Computed values

When the nickel molybdenum nitride Ni3Mo5N8 (P63/mmc) is calculated with DFT (r2SCAN), the largest atomic magnetic moment is 1.22 Bohr magnetons, the saturation magnetization is 0.00 T, the magnitude of the spin polarization at the Fermi level is 0.00 % and the energy gain of the FM state over the most stable alternative spin configuration is -7 meV per magnetic atom.
When the cesium molybdenum chloride Cs2MoCl6 (I4/mmm) is calculated with DFT (r2SCAN), the largest atomic magnetic moment is 1.35 Bohr magnetons and the saturation magnetization is 0.00 T.
We ran DFT (r2SCAN) on the terbium iron silicide Tb2Fe3Si5 (P4/mnc) (remark: 4f moments left out) and found that its largest atomic magnetic moment is 0.93 Bohr magnetons, its saturation magnetization is 0.00 T and its magnitude of the spin polarization at the Fermi level is 0.00 %.
When the lanthanum vanadium nitride La2VN3 (Immm) is calculated with DFT (r2SCAN), the largest atomic magnetic moment is 0.44 Bohr magnetons, the saturation magnetization is 0.00 T, the magnitude of the spin polarization at the Fermi level is 0.00 % and the energy gain of the FM state over the most stable alternative spin configuration is -28 meV per magnetic atom.
We ran r2SCAN+rVV10 on the platinum iridium oxide Pt2IrO6 (P-31m) and found that its largest atomic magnetic moment is 0.41 Bohr magnetons, its saturation magnetization is 0.00 T and its energy gain of the FM state over the most stable alternative spin configuration is -6 meV per magnetic atom.
We ran r2SCAN+U on La2NiMnO6 (C2) and found that its largest atomic magnetic moment is 2.61 Bohr magnetons, its saturation magnetization is 0.00 T and its energy gain of the FM state over the most stable alternative spin configuration is -34 meV per magnetic atom. In the lab, La2NiMnO6 (P21/c) shows a saturation moment per atom of 0.42 μB (polycrystal, magnetization at 5 K). In the lab, La2NiMnO6 (double perovskite) shows an ordered moment of 3 μB (ceramic, for Mn, neutron diffraction).
We ran r2SCAN+U+rVV10 on the strontium nickel molybdenum oxide Sr2NiMoO6 (I4/m) and found that its largest atomic magnetic moment is 1.70 Bohr magnetons, its saturation magnetization is 0.00 T and its energy gain of the FM state over the most stable alternative spin configuration is -18 meV per magnetic atom. In experiments on Sr2NiMoO6 (I4/m), the ordered moment is 1.88 μB (for Ni, at 20 K, by neutron diffraction, on a powder).
When the iron gallium nitride FeGaN2 (P3m1) is calculated with DFT (r2SCAN), the largest atomic magnetic moment is 3.35 Bohr magnetons, the saturation magnetization is 0.00 T and the energy gain of the FM state over the most stable alternative spin configuration is -542 meV per magnetic atom.
We ran r2SCAN+rVV10 on the sodium hafnium gallium nitride Na2Hf6Ga3N4 (P3m1) (remark: the magnetic order is undecided) and found that its largest atomic magnetic moment is 0.11 Bohr magnetons, its saturation magnetization is 0.04 T and its magnitude of the spin polarization at the Fermi level is 8 %.
We ran r2SCAN+U on TiGeMoO6 (P42nm) and found that its largest atomic magnetic moment is 1.10 Bohr magnetons, its saturation magnetization is 0.00 T and its energy gain of the FM state over the most stable alternative spin configuration is -16 meV per magnetic atom.
We ran DFT (r2SCAN) on MnFe5Al6 (Cmmm) and found that its largest atomic magnetic moment is 3.03 Bohr magnetons, its saturation magnetization is 0.04 T, its magnitude of the spin polarization at the Fermi level is 5 % and its energy gain of the FM state over the most stable alternative spin configuration is -95 meV per magnetic atom.
When the cobalt indium telluride CoIn2Te4 (P3m1) is calculated with r2SCAN+rVV10 (remark: the magnetic order is undecided), the largest atomic magnetic moment is 2.14 Bohr magnetons and the saturation magnetization is 0.00 T.
We ran DFT (r2SCAN) on Na5Cr3O6 (R-3m) and found that its largest atomic magnetic moment is 2.44 Bohr magnetons, its saturation magnetization is 0.00 T, its magnitude of the spin polarization at the Fermi level is 0.00 % and its energy gain of the FM state over the most stable alternative spin configuration is -16 meV per magnetic atom.
When the barium silver cobalt nitride Ba2AgCoN2 (Pmmm) is calculated with DFT (r2SCAN), the largest atomic magnetic moment is 1.45 Bohr magnetons, the saturation magnetization is 0.00 T and the energy gain of the FM state over the most stable alternative spin configuration is -395 meV per magnetic atom.
When the yttrium iron molybdenum oxide Y2FeMoO6 (P21/c) is calculated with r2SCAN+U, the largest atomic magnetic moment is 3.43 Bohr magnetons, the saturation magnetization is 0.20 T and the energy gain of the FM state over the most stable alternative spin configuration is -29 meV per magnetic atom.
When Ti4VN4 (I4/m) is calculated with DFT (r2SCAN), the largest atomic magnetic moment is 1.22 Bohr magnetons, the saturation magnetization is 0.17 T, the magnitude of the spin polarization at the Fermi level is 36 % and the energy gain of the FM state over the most stable alternative spin configuration is 30.9 meV per magnetic atom.
We ran r2SCAN+rVV10 on the manganese sulfide Mn5S8 (P-4) and found that its largest atomic magnetic moment is 3.90 Bohr magnetons, its saturation magnetization is 0.53 T, its magnitude of the spin polarization at the Fermi level is 86 % and its energy gain of the FM state over the most stable alternative spin configuration is -61 meV per magnetic atom.
When Fe4CoSiB2 (I4/mcm) is calculated with DFT (r2SCAN), the largest atomic magnetic moment is 2.27 Bohr magnetons, the saturation magnetization is 1.52 T, the magnitude of the spin polarization at the Fermi level is 54 % and the energy gain of the FM state over the most stable alternative spin configuration is 24 meV per magnetic atom. Experiment gives Fe4CoSiB2 (alloy, tetragonal Cr5B3 type, I4/mcm) a saturation moment per atom of 0.905 μB (5 K, SQUID magnetometry).
We ran DFT (r2SCAN) on Fe16Al6GeO32 (P1) and found that its largest atomic magnetic moment is 3.81 Bohr magnetons, its saturation magnetization is 1.32 T and its energy gain of the FM state over the most stable alternative spin configuration is -60 meV per magnetic atom.
We ran hybrid DFT (HSE06) on Mn2GaAl(AsO4)4 (P-1) and found that its largest atomic magnetic moment is 3.25 Bohr magnetons, its saturation magnetization is 0.00 T and its energy gain of the FM state over the most stable alternative spin configuration is -2 meV per magnetic atom.
When the lithium manganese oxide Li6MnO4 (P42/nmc) is calculated with r2SCAN+U, the largest atomic magnetic moment is 3.97 Bohr magnetons, the saturation magnetization is 0.00 T and the energy gain of the FM state over the most stable alternative spin configuration is -3 meV per magnetic atom.
We ran DFT (r2SCAN) on the Fe-Pt compound Fe2Pt (Fd-3m) and found that its largest atomic magnetic moment is 2.90 Bohr magnetons, its saturation magnetization is 1.80 T, its magnitude of the spin polarization at the Fermi level is 49 % and its energy gain of the FM state over the most stable alternative spin configuration is 204 meV per magnetic atom.
When Cu24PdTi4Mo3Se32 (I-42m) is calculated with DFT (r2SCAN) (remark: the magnetic order is undecided), the largest atomic magnetic moment is 0.10 Bohr magnetons, the saturation magnetization is 0.00 T and the magnitude of the spin polarization at the Fermi level is 44 %.
We ran DFT (PBEsol) on Mn4Fe3S7 (Pmmn) (remark: the magnetic order is undecided) and found that its largest atomic magnetic moment is 2.05 Bohr magnetons, its saturation magnetization is 0.00 T and its magnitude of the spin polarization at the Fermi level is 0.00 %.